Computed values

Na4Tl15Te20 in I4, element: Na | a learned potential, harmonic, on a structure that the potential relaxed and DFT didn't | ratio of the lowest phonon gap's upper edge to its lower (1 if there is no gap) by a learned potential: 1 | zero-point energy by a learned potential: 14.5 meV per atom | vibrational entropy at 298 K by a learned potential: 2067 J/(mol K) | mean frequency of Na's vibrations by a learned potential: 83 cm⁻¹ | root-mean-square displacement of Na along one axis at 298 K by a learned potential: 0.250 Å
RaIn2Po4 in I422 | r2SCAN, harmonic, at constant volume | harmonic heat capacity at 298 K by r2SCAN: 172.2 J/(mol K)
Na2PtTe in Cmcm, element: Na | PET-OMAD, harmonic (on a structure that the potential relaxed and DFT didn't) | ratio of the lowest phonon gap's upper edge to its lower (1 if there is no gap) by a learned potential: 1.1 | zero-point energy by a learned potential: 22.5 meV per atom | vibrational entropy at 298 K by a learned potential: 168.8 J/(mol K) | harmonic heat capacity at 298 K by a learned potential: 96.4 J/(mol K) | mean frequency of Na's vibrations by a learned potential: 143 cm⁻¹ | root-mean-square displacement of Na along one axis at 298 K by a learned potential: 0.160 Å
PbSb2O6-type strontium metaantimonate (SrSb2O6) | PET-OMAD, quasi-harmonic to first order, at constant pressure (on a structure that the potential relaxed and DFT didn't) | heat capacity at constant pressure at 300 K by a learned potential: 171.9 J/(mol K)
NaHoIn6 in P4/mmm | PBEsol, quasi-harmonic to first order, at constant pressure, with the electrons' part, if any | heat capacity at constant pressure at 300 K by PBEsol: 207.2 J/(mol K)
elemental ruthenium (Ru) in Fm-3m | PET-OMAD-S (machine-learned potential) | mean linear thermal expansion coefficient at 300 K: 7.383 10⁻⁶/K | mean Grüneisen parameter at 300 K: 2.480 | heat capacity at constant pressure at 300 K: 23.89 J/(mol K) | entropy at 298.15 K: 30.33 J/(mol K); vs experiment: Ru (P63/mmc): heat capacity 24.3 J/(mol K) (298 K), standard entropy 28.5 J/(mol K) (298.15 K, evaluated compilation); Ru (hcp, P63/mmc): linear thermal expansion coefficient 6.4 10⁻⁶/K
KTlI2 in P4/mmm, element: Tl | PBEsol, harmonic | ratio of the lowest phonon gap's upper edge to its lower (1 if there is no gap) by PBEsol: 1 | zero-point energy by PBEsol: 10.7 meV per atom | vibrational entropy at 298 K by PBEsol: 240.0 J/(mol K) | harmonic heat capacity at 298 K by PBEsol: 99.2 J/(mol K) | mean frequency of Tl's vibrations by PBEsol: 32 cm⁻¹ | root-mean-square displacement of Tl along one axis at 298 K by PBEsol: 0.228 Å
LiCu in P4/mmm | PBEsol | mean linear thermal expansion coefficient at 300 K: 23.41 10⁻⁶/K | mean Grüneisen parameter at 300 K: 1.430 | heat capacity at constant pressure at 300 K: 45.40 J/(mol K) | entropy at 298.15 K: 54.04 J/(mol K)
TaP in Fdd2 | PBEsol | mean linear thermal expansion coefficient at 300 K: 4.987 10⁻⁶/K | mean Grüneisen parameter at 300 K: 1.412 | heat capacity at constant pressure at 300 K: 43.30 J/(mol K) | entropy at 298.15 K: 48.38 J/(mol K)
Al3BP4 in P-43m | PBEsol | mean linear thermal expansion coefficient at 300 K: 3.386 10⁻⁶/K | mean Grüneisen parameter at 300 K: 0.560 | heat capacity at constant pressure at 300 K: 158.00 J/(mol K) | entropy at 298.15 K: 150.16 J/(mol K)
wurtzite InP in P63mc | PBEsol | lowest optical phonon at the zone centre (negative if imaginary): 52.03 cm⁻¹ | mean linear thermal expansion coefficient at 300 K: 4.241 10⁻⁶/K | thermal expansion coefficient across the c axis at 300 K: 4.147 10⁻⁶/K | thermal expansion coefficient along the c axis at 300 K: 4.431 10⁻⁶/K | mean Grüneisen parameter at 300 K: 0.571 | heat capacity at constant pressure at 300 K: 45.32 J/(mol K); vs experiment: InP (F-43m): linear thermal expansion coefficient 4.6 10⁻⁶/K (300 K), Grüneisen parameter 0.6 (high-temperature value, thermal expansion); InP (zincblende, F-43m): heat capacity 47 J/(mol K)
CsCl-type ruthenium monosilicide (RuSi) in Pm-3m | PBEsol | mean linear thermal expansion coefficient at 300 K: 7.995 10⁻⁶/K | mean Grüneisen parameter at 300 K: 2.254 | heat capacity at constant pressure at 300 K: 44.78 J/(mol K) | entropy at 298.15 K: 47.00 J/(mol K)
LB4 (Li2B4O7) in I4_1cd | r2SCAN, quasi-harmonic to first order, at constant pressure, with the electrons' part, if any | heat capacity at constant pressure at 300 K by r2SCAN: 173 J/(mol K); vs experiment: heat capacity 183.05 J/(mol K) (single crystal, 298.15 K, drop calorimetry)
Ag3Rh in Pm-3m | PET-OMAD-S (machine-learned potential) | mean linear thermal expansion coefficient at 300 K: 14.85 10⁻⁶/K | mean Grüneisen parameter at 300 K: 2.563 | heat capacity at constant pressure at 300 K: 99.72 J/(mol K) | entropy at 298.15 K: 155.92 J/(mol K)
B2 RuAl in Pm-3m | LDA | mean linear thermal expansion coefficient at 300 K: 7.589 10⁻⁶/K | mean Grüneisen parameter at 300 K: 1.848 | heat capacity at constant pressure at 300 K: 45.64 J/(mol K) | entropy at 298.15 K: 50.18 J/(mol K)
Li2MgAu3 in P4/mmm, element: Au | a learned potential, harmonic, on a structure that the potential relaxed and DFT didn't | ratio of the lowest phonon gap's upper edge to its lower (1 if there is no gap) by a learned potential: 2.04 | zero-point energy by a learned potential: 36.6 meV per atom | vibrational entropy at 298 K by a learned potential: 217.2 J/(mol K) | mean frequency of Au's vibrations by a learned potential: 67 cm⁻¹ | root-mean-square displacement of Au along one axis at 298 K by a learned potential: 0.118 Å